Nb2Rh2TlSb in I-42d, tetragonal was studied in DFT-HSE06, where its volume equals 19.4 Å³ per atom.

Ba2PoO5 in C2/c was studied in DFT-r2SCAN, where its volume equals 17.1 Å³ per atom.

Within DFT-PBEsol, CoPdGe4 in R-3m, rhombohedral (biaxial ε∥ = -3%, (0001) plane) is found to have a volume of 15.9 Å³ per atom.

Within r2SCAN+U, Ag2CuMnF8 in C2, monoclinic is found to have a volume of 13.6 Å³ per atom.

Within PET-OMat-S (machine-learned potential), ordered CuInTe1.5S0.5 in C2, monoclinic is found to have a volume of 28.5 Å³ per atom.

Within DFT-r2SCAN, C15 TiCo2 (biaxial ε∥ = +2%, (110) plane) is found to have a volume of 12.2 Å³ per atom. When unstrained TiCo2 (Fd-3m) is measured, the volume is 12.55 Å³/atom (diffraction).

ordered Cd3BeSe2.5Te1.5 in P3m1, trigonal was studied in GAM, where its volume equals 30.6 Å³ per atom.

Zr3SSe3Te2 in P3m1 was studied in BEEF-vdW, where its volume equals 28.9 Å³ per atom.

Y4PtIn in F-43m, cubic was studied in DFT-r2SCAN, where its volume equals 27.2 Å³ per atom.

Within DFT-PBEsol, MAX-phase V2GaC is found to have a volume of 11.6 Å³ per atom.

Within DFT-PBEsol, BaInP in P63/mmc, hexagonal is found to have a volume of 28.5 Å³ per atom.

Within PET-OMat-S (machine-learned potential), TaZr2 in Cmmm, orthorhombic is found to have a volume of 21.2 Å³ per atom.

AgIn2F7 in R-3m, rhombohedral ([0001] axis strained uniaxially by -0.75%) was studied in DFT-HSE06, where its volume equals 13.5 Å³ per atom.

K3CaCe2O6 in C2/m, monoclinic was studied in r2SCAN+U, where its volume equals 17.0 Å³ per atom.

Sr6Bi3I2Br in C2/m was studied in DFT-HSE06, where its volume equals 40.5 Å³ per atom.

Sr2CaPt7B2 in R-3m, rhombohedral was studied in DFT-r2SCAN, where its volume equals 17.1 Å³ per atom.

Within DFT-r2SCAN, AcZnPa2N5 in I4/mcm is found to have a volume of 14.1 Å³ per atom.

Within r2SCAN+U+rVV10, α-MnCl2·4H2O is found to have a volume of 10.2 Å³ per atom. In experiments on it, the volume is 10.82 Å³/atom (293 K, diffraction).

K2AgIrCl6 in R-3 was studied in r2SCAN+rVV10, where its volume equals 24.0 Å³ per atom.

Within DFT-r2SCAN, SrZnAsH in P4/nmm is found to have a volume of 18.9 Å³ per atom.

Within DFT-r2SCAN, Y3Ni4 in Immm, orthorhombic is found to have a volume of 18.8 Å³ per atom.

Within DFT-PBEsol, K3SiH7 in P4/mbm, tetragonal is found to have a volume of 13.3 Å³ per atom.

BaAu2F12 in P1, triclinic was studied in r2SCAN+rVV10, where its volume equals 14.9 Å³ per atom.

WTa3Te8 in P-6m2 was studied in rev-vdW-DF2, where its volume equals 26.6 Å³ per atom.

Within BLYP, Y3Ir2Cu in P4/mmm is found to have a volume of 21.2 Å³ per atom.

Hf3Mn2Co in P4/mmm, tetragonal was studied in revTPSS, where its volume equals 15.2 Å³ per atom.

Within DFT-r2SCAN, SnGe4Si in P3m1 is found to have a volume of 24.2 Å³ per atom.

CdHg4Se3STe in C2221 was studied in PET-MAD-S 1.6 (machine-learned potential), where its volume equals 29.9 Å³ per atom.

Within DFT-r2SCAN, Ce2CoZrS5 in Cmc21, orthorhombic is found to have a volume of 20.6 Å³ per atom.

Within DFT-PBEsol, ScCo2Sn in Fm-3m, cubic (biaxial ε∥ = +1.5%, (001) plane) is found to have a volume of 14.5 Å³ per atom. When unstrained ScCo2Sn (Fm-3m) is measured, the volume is 14.81 Å³/atom (diffraction).

In4BiAs2Sb in C222 (C222 order) was studied in MACE-MPA-0 (machine-learned potential), where its volume equals 33.9 Å³ per atom.

HgSO4 (mercury(II) sulfate) in Pmn21, orthorhombic was studied in PET-OMAD-S (machine-learned potential), where its volume equals 12.8 Å³ per atom. Measurements on it find a volume of 12.65 Å³/atom (diffraction).